vacancy-ordered double perovskite cesium tin(IV) chloride (+1% (001) biaxial strain, out-of-plane dimension fixed) was studied in GLLB-SC, where its theoretical smallest direct gap equals 5.106 eV. Experimentally, unstrained Cs2SnCl6 (Fm-3m) has an optical gap of 4.89 eV (powder, diffuse reflectance).

NaPO3 (sodium metaphosphate) in R3m, rhombohedral was studied in rev-vdW-DF2, where its theoretical smallest direct gap equals 3.041 eV.

Within PBE0@PBE, a (1 1 0)-oriented HfS4Sn surface in Imma, orthorhombic (5.2 Å slab) is found to have a theoretical smallest direct gap of 3.028 eV.

Within HSE06@PBE, AsB2Sb in P-4m2, tetragonal (+3% (100) biaxial strain, out-of-plane dimension fixed) is found to have a theoretical smallest direct gap of 1.270 eV.

Cs2AgYBr6 in Fm-3m was studied in HSE06@PBE, where its theoretical smallest direct gap equals 4.938 eV.

Within LAK, As2SrZn2 in P-3m1, trigonal is found to have a theoretical smallest direct gap of 1.081 eV.

A sheet of SSeSn was studied in HSEsol, where its theoretical smallest direct gap equals 2.138 eV.

Within HSE06@PBE, a sheet of HfPtS4 in P2/m, monoclinic (2-layer slab) (remark: doubtful: the cells may differ in a second way, such as a distortion that only some of them made, so their differences needn't come from the stated change) is found to have a theoretical smallest direct gap of 2.008 eV.

cubic perovskite cesium cadmium fluoride was studied in RPBE+D3, where its theoretical smallest direct gap equals 4.748 eV.

Within PBEsol, NaCuO2 (sodium cuprate(III)) in C2/m, monoclinic (remark: doubtful) is found to have a theoretical smallest direct gap of 0.990 eV.

Within HSE06@PBE, perovskite KMgF3 in Pm-3m is found to have a theoretical smallest direct gap of 9.789 eV.

B3 zinc oxide (+2.4% [110] uniaxial strain) was studied in PBEsol, where its theoretical smallest direct gap equals 0.550 eV. Experimentally, unstrained ZnO (zinc blende, F-43m) has a band gap of 3.27 eV.

Within rSCAN, Ba2SnTiO6 in P4/mmm (+3% biaxial strain in the (110) plane) is found to have a theoretical smallest direct gap of 3.013 eV.

zircon-type calcium chromate was studied in PBEsol, where its theoretical smallest direct gap equals 2.227 eV.

Within PBEsol, calcite-type aluminum orthoborate is found to have a theoretical smallest direct gap of 5.883 eV.

Within LDA, a (001) film of HfO2 (hafnia) (~10 Å thick, outermost O replaced by Se) is found to have a theoretical smallest direct gap of 2.015 eV.

Within PBE, antifluorite Na2Se in Fm-3m (+3% biaxial strain in the (001) plane, other dimensions held) is found to have a theoretical smallest direct gap of 1.832 eV.

As2Ga2In3P3 in Imm2, orthorhombic ((001) in-plane biaxial strain of +0.5%) was studied in PBEsol, where its theoretical smallest direct gap equals 0.277 eV.

SiGe in P-3m1 (+2.4% uniaxial strain along [0001]) was studied in PBE, where its theoretical smallest direct gap equals 0.161 eV.

Within HSE06, Ga2InN6Sc3 in P3m1, trigonal is found to have a theoretical smallest direct gap of 2.382 eV.

wurtzite boron phosphide in P63mc, hexagonal (P = 4 GPa) was studied in B3LYP, where its theoretical smallest direct gap equals 4.296 eV. Measurements on BP (F-43m) find a smallest direct gap of 4.25 eV (film, photo- and electroreflectance).

A (1 1 0) slab of AlAs (aluminum arsenide) (8.0 Å slab) was studied in HSE06@PBE, where its theoretical smallest direct gap equals 2.375 eV. Measurements on bulk AlAs (zincblende, F-43m) find a smallest direct gap of 3.14 eV (300 K, transmission).

Within r2SCANh, tetragonal perovskite PTO (+4.5% strain along the [110] axis, no transverse cell relaxation) is found to have a theoretical smallest direct gap of 3.229 eV.

Within PBEsol, CaTiO3 (calcium titanate) in Pm-3m, cubic (constrained to the CaZrO3 lattice) is found to have a theoretical smallest direct gap of 2.019 eV. Measurements on unstrained CaTiO3 (orthorhombic perovskite, Pnma) find a smallest direct gap of 3.5 eV (Gamma-Gamma, approximate).

A (110) film of KCl (potassium chloride) (~9 Å thick, outermost K replaced by Rb) was studied in HSE06@PBE, where its theoretical smallest direct gap equals 5.606 eV.

Within GW (G0W0 from PBEsol), wurtzite AlN in P63mc is found to have a theoretical smallest direct gap of 5.765 eV. In experiments on AlN (P63mc), the band gap is 6.28 eV (wurtzite, 300 K).

Within HSE06@PBE, BGaP2 in P3m1, trigonal ((0001) in-plane biaxial strain of +2%) is found to have a theoretical smallest direct gap of 1.629 eV.

Within BLYP, CaN2Sn in R-3m, rhombohedral is found to have a theoretical smallest direct gap of 0.904 eV.

InP (indium phosphide) (P = 6 GPa) was studied in HSE06@PBE, where its theoretical smallest direct gap equals 1.801 eV. In experiments on InP (zincblende, F-43m) at ambient pressure, the band gap is 1.41 eV (0 K).

BeS3Zn2 in P3m1, trigonal was studied in HSE06@PBE, where its theoretical smallest direct gap equals 4.010 eV.

Within GW (G0W0 from PBEsol), NaCl-type calcium selenide ((001) in-plane biaxial strain of +2%) is found to have a theoretical smallest direct gap of 4.511 eV. Experimentally, unstrained CaSe (NaCl structure, Fm-3m) has a smallest direct gap of 4.9 eV (2 K, at X).

fluorite cadmium fluoride ((001) in-plane biaxial strain of -0.8%) was studied in AM05, where its theoretical smallest direct gap equals 3.522 eV. When unstrained CdF2 (Fm-3m) is measured, the smallest direct gap is 8.7 eV.